Measurements on MgO (B1, Fm-3m, Z = 4) yield a unit cell volume of 74.51 Å³. By experiment, one obtains for LiI (Fm-3m, 8 atoms per cell) a unit cell volume of 220.3 Å³. By experiment, one obtains for CaMg2As2 (P-3m1, 5 atoms per cell, diffraction) a unit cell volume of 116.3 Å³. Measurements on NiS2 (vaesite, pyrite type, Pa-3, Z = 4) yield a unit cell volume of 183.2 Å³.